Computed values

According to DFT (r2SCAN), BaSnSb₂S₆ (#15) has a volume of 27.9 Å³/atom. At the DFT (r2SCAN) level, intermetallic LaScIr (#62) shows a volume of 23.6 Å³/atom. According to PET-OMat-S (machine-learned potential), LiGaGe-type lithium zinc antimonide has a volume of 20.7 Å³/atom. At the r2SCAN+rVV10 level, C₁₃H₉ClN₄OS (#2) shows a volume of 10.5 Å³/atom. According to DFT (r2SCAN), Tl₂CaPtO₆ (thallium calcium platinum oxide) (#14) has a volume of 13.0 Å³/atom. At the vdW-DF3-opt2 level, scandium orthoaluminate perovskite (#62) shows a volume of 9.3 Å³/atom. When it is measured, the volume is 9.30 Å³/atom (283 K, diffraction). At the Stillinger-Weber (force field) level, Cd₃Zn₃S₅Se (#156) shows a volume of 22.7 Å³/atom. At the DFT (r2SCAN) level, Ti₂TaNbC₃ (titanium tantalum niobium carbide) (#8) (1 + 1 superlattice) shows a volume of 12.0 Å³/atom.